Calculated properties

## IrPt5 intermetallic in No. 12, at 12 GPa
r2SCAN results
lattice parameter a: 9.071 Å
lattice parameter b: 2.743 Å
length of lattice vector c: 7.749 Å
mass per unit volume: 22.22 g/cm^3
mean nearest-neighbour (NN) spacing: 2.710 Å
distance from platinum to the closest atom in its first coordination shell: 2.698 Å

## zirconium copper germanide ZrCu2Ge2 in No. 69
r2SCAN results
lattice parameter a: 5.393 Å
lattice parameter b: 5.396 Å
length of lattice vector c: 10.59 Å
mass per unit volume: 7.837 g/cm^3
mean nearest-neighbour (NN) spacing: 2.506 Å
average distance from Ge to its 5 nearest neighbors: 2.395 Å

## 1T-VSe2
rVV10 results
lattice parameter a: 3.415 Å
length of lattice vector c: 6.179 Å
mass per unit volume: 5.559 g/cm^3
mean nearest-neighbour (NN) spacing: 2.519 Å
distance from vanadium to the closest atom in its first coordination shell: 2.519 Å
maximum first-shell V–neighbour separation r_max: 2.519 Å
expt.: a = 3.358, c = 6.101 Å (1T polytype, 300 K, powder X-ray diffraction)

## Li3In2 intermetallic in No. 166, -1% biaxial strain in the (0001) plane
r2SCAN results
lattice parameter a: 4.681 Å
length of lattice vector c: 14.60 Å
mass per unit volume: 4.502 g/cm^3
mean nearest-neighbour (NN) spacing: 2.820 Å
distance from lithium to the closest atom in its first coordination shell: 2.781 Å
maximum first-shell Li–neighbour separation r_max: 3.274 Å
expt.: unstrained Li3In2 (R-3m): a = 4.74, c = 14.7 Å (single crystal, single-crystal X-ray diffraction)

## Cd3Mg2S3Se2 in No. 44
HSE06 results
lattice parameter a: 4.180 Å
lattice parameter b: 4.187 Å
length of lattice vector c: 29.32 Å
mass per unit volume: 4.141 g/cm^3
mean nearest-neighbour (NN) spacing: 2.529 Å

## antifluorite K2Se in No. 225
rVV10 results
lattice parameter a: 7.668 Å
expt.: a = 7.68 Å (fluorite, X-ray diffraction)

## MgHfZrAg intermetallic in No. 99
r2SCAN results
lattice parameter a: 3.193 Å
length of lattice vector c: 8.195 Å
mass per unit volume: 7.986 g/cm^3
mean nearest-neighbour (NN) spacing: 2.938 Å

## NH4At in No. 44, -2% biaxial strain in the (001) plane
r2SCAN results
lattice parameter a: 5.282 Å
lattice parameter b: 7.278 Å
mass per unit volume: 3.739 g/cm^3
mean nearest-neighbour (NN) spacing: 1.298 Å
distance from astatine to the closest atom in its first coordination shell: 2.654 Å
maximum first-shell At–neighbour separation r_max: 2.835 Å

## AlB3N4 in No. 215
HSE06 results
lattice parameter a: 3.809 Å

## silver cobalt fluoride AgCoF4 in No. 65
PBEsol results
lattice parameter a: 7.140 Å
lattice parameter b: 7.151 Å
length of lattice vector c: 3.124 Å
mass per unit volume: 5.055 g/cm^3
mean nearest-neighbour (NN) spacing: 1.976 Å

## rock-salt HfC in No. 225, substitutional Pd on the Hf site, 25% Pd
r2SCAN results
lattice parameter a: 4.610 Å
doped-site bond distance d_avg, averaged over the 6 nearest neighbours: 2.305 Å
atomic volume change ΔΩ/Ω0: -1.956 %

## SrSeO4 in P21/c
PBE results
lattice parameter a: 6.971 Å
lattice parameter b: 7.482 Å
length of lattice vector c: 8.771 Å
unit cell parameter beta: 126.56 °
expt.: b = 7.34 Å (single crystal, single-crystal X-ray diffraction, on the paper's own axes)